Within r²SCAN, Cs$_2$RbCmF$_6$ (Fm-3m, No. 225) is found to have a V/N of 23.8 Å³/atom. Cd$_2$Cs (Imma, No. 74) was studied in LDA (remark: without LO-TO splitting), where its highest-frequency Γ mode without LO–TO splitting equals 99 cm^-1. K2ScCrO4 (P2/m) was studied in r2SCAN+U, where its first-neighbor distance r(Cr–O) equals 2.06 Å, its first-neighbor distance r(Sc–O) equals 2.12 Å and its first-neighbor distance r(K–O) equals 2.64 Å. In experiments on LaRuSi (P4/nmm), the volume is 20.92 Å³/atom (diffraction). LaRuSi (P4/nmm, No. 129) was studied in r2SCAN+rVV10, where its V/N equals 21.2 Å³/atom. Within r²SCAN, Co$_8$Fe$_7$In (Pm-3m, No. 221) is found to have a magnetization M of 2.16 μB per atom. BeFePt$_2$ (P4/mmm, No. 123) was studied in r²SCAN, where its magnetization M equals 0.90 μB per atom. Within r²SCAN, GaH$_2$TcTh (Cmcm, No. 63) is found to have a modulus of rigidity of 44 GPa and a Young's modulus of 116 GPa. Zn$_{i}$ in t-O$_2$Zr was studied in DD-RSH-CAM (remark: further charges may be stable), where its (+2/0) CTL above the VBM equals 5.66 eV and its (+2/0) CTL below the CBM equals 1.00 eV. AlCoMn$_2$ (P4mm, No. 99) was studied in r²SCAN, where its crystallographic density D$_x$ equals 6.35 g/cm³. Within r2SCAN with HSE06 band edges, Er$_{Lu}$ in GaLu$_5$S$_9$ (P-1, No. 2) (site 2i at 0.25 0.49 0.01, in the growth that favours it most) is found to have a formation energy (E$_F$ = E$_g$/2) of 0.03 eV. Chevrel-phase Mo$_3$Te$_4$ (+1.6% biaxial strain in the (11-20) plane, other dimensions held) was studied in r²SCAN, where its avg. NN distance r$_{NN}$ equals 2.720 Å, its d$_{min}$(Te–first shell) equals 2.737 Å and its longest Te–X distance (X = first-shell neighbor) equals 2.949 Å. Electrons in FH$_3$KO$_4$P (P2$_1$/c, No. 14) was studied in HSE06 + SOC, where its Seebeck coefficient at 900 K and a carrier concentration of 1e+18 cm⁻³ equals -554 μV/K, its Seebeck coefficient at 900 K and a carrier concentration of 1e+19 cm⁻³ equals -357 μV/K and its Seebeck coefficient at 900 K and a carrier concentration of 1e+20 cm⁻³ equals -172 μV/K. Br$_4$CrFr$_2$ (I4/mmm, No. 139) was studied in r2SCAN+U+rVV10, where its Fermi-level DOS projected onto Cr 3d orbitals (per eV per Cr atom) equals 0.46 and its Fermi-level DOS projected onto Br 4p orbitals (per eV per Br atom) equals 0.047. Br$_6$Cl$_2$MgNa$_6$ (Fm-3m, No. 225) was studied in HSE06, where its calculated minimum direct energy gap equals 5.78 eV, its calculated band gap with SOC equals 5.61 eV and its calculated spin-orbit-corrected direct band-gap energy equals 5.61 eV. As$_2$InK$_2$Li (Cmce, No. 64) was studied in r2SCAN+rVV10, where its calculated minimum direct energy gap equals 1.19 eV. As$_4$Ga$_2$SiZn (I-42m, No. 121) (at 600 K) was studied in r²SCAN, where its median phonon MFP for thermal transport equals 120 nm, its median group speed of heat-conducting phonon modes equals 2.7 km s⁻¹ and its κ-weighted median phonon relaxation time equals 38 ps.